Crystal; Space group; observed; Functional; Cell volume per atom [Å³ per atom]
K2FeC2O6; C2/m; -; r2SCAN+U; 12.2
P2O5; P321; P2O5 (Pnma): volume 11.50 Å³/atom (233 K, diffraction); DFT-r2SCAN; 10.0
PbHf2In4O12; P1; -; DFT-PBEsol; 12.5
Zr6Sn2O; Fm-3m; -; DFT-HSE06; 19.9